DFT results

Formula  Space group  Case  Functional  Remark  Result  measured
cubic GeTe(111) grown on tetragonal BaSe3(100)  -  -  r2SCAN+rVV10  -  ideal work of separation (W_sep) 0.59 J m-2; d_min (film–substrate) 2.51 Å; interface dipole (ID) 0.35 eV  -
rhombohedral sodium indate  #166  -  HSE06+D3  -  computed smallest direct gap 3.90 eV; computed energy gap including spin-orbit interaction 3.80 eV; ρ 5.92 g/cm^3; formation energy with respect to competing phases -184 meV/atom  band gap = 3.9 eV (rhombohedral delafossite, powder, diffuse reflectance spectroscopy), optical gap = 3.85 eV (from a Tauc plot, at an unstated temperature, by diffuse reflectance, on a powder)
hexagonal Sc6AgTe2  #189  -  DFT-r2SCAN  metallic, and in good metals electrons carry most of the heat  K/μ 1.76; longitudinal acoustic velocity 5.06 km/s; sound velocity vT (shear mode) 2.88 km/s; average sound velocity 3.20 km/s; TD 337 K; κL,min 0.75 W m⁻¹ K⁻¹  -
orthorhombic Ti2IBr3  #31  -  r2SCAN+U+rVV10  -  me*[010] 3.1 m0; me* along a 4.7 m0  -
In2Ga3Al2Sb7  Imm2  neutral Sb vacancy (site 3 of 7), 28-atom cell, from the pure elements  DFT (LDA)  -  ΔEf 2.21 eV  -
trigonal LaPdSbO6  #149  electron transport  HSE06 with spin–orbit coupling  -  maximum power factor per unit relaxation time (PF/τ) at 300 K 14 ×10¹⁰ W/(m K² s); maximum power factor per unit relaxation time (PF/τ) at 600 K 28 ×10¹⁰ W/(m K² s); maximum power factor per unit relaxation time (PF/τ) at 900 K 31 ×10¹⁰ W/(m K² s)  -
melt-quenched amorphous Mg0.5Si0.5OxNy (N/(N+O) = 0.36)  -  -  DFT-HSE06  a learned potential made the glass  computed band gap Eg including band-tail states 4.053 eV  -
tetragonal Ag2AuSb  #123  -  DFT-r2SCAN  -  density of states at the Fermi energy including spin-orbit interaction 0.30 per eV per atom  -